formula & symmetry & system & theory & remark & result & experimental value \\
\hline
scrutinyite (lead(IV) oxide) & - & -0.5% uniaxial strain along [100] & HSE12+SOC & - & volume 13.3 Å³/atom & unstrained PbO2 (Pbcn): volume = 13.49 Å³/atom (diffraction) \\
orthorhombic Ra₂YCu₂CoO₇ & Pmmm & - & r2SCAN+U & Two compounds that might be among its lowest competing phases, Ra14Y7Cu20O42 (structure by analogy, space group P1, with 83 atoms in its primitive cell) and Ra8Co7O21 (structure by analogy, space group Fdd2, with 72 atoms in its primitive cell), went uncalculated, so the energy above the hull may be too low & energy above hull 38 meV/atom & - \\